We ran a Pourbaix diagram (r2SCAN, with tabulated energies of ions and oxides) on monoclinic Lu₂Hf₂O₇ (C2/m) (pH: 7) and found that its energy above the Pourbaix hull at pH = 7 and E = 1.23 V is 0.19 eV atom⁻¹, its proportion of atoms other than O and H forming aqueous or gaseous species at 1.23 V and pH 7 is 50 % and its volume of oxygen-bearing solid decomposition products relative to the original volume at 1.23 V and pH 7 is 0.4.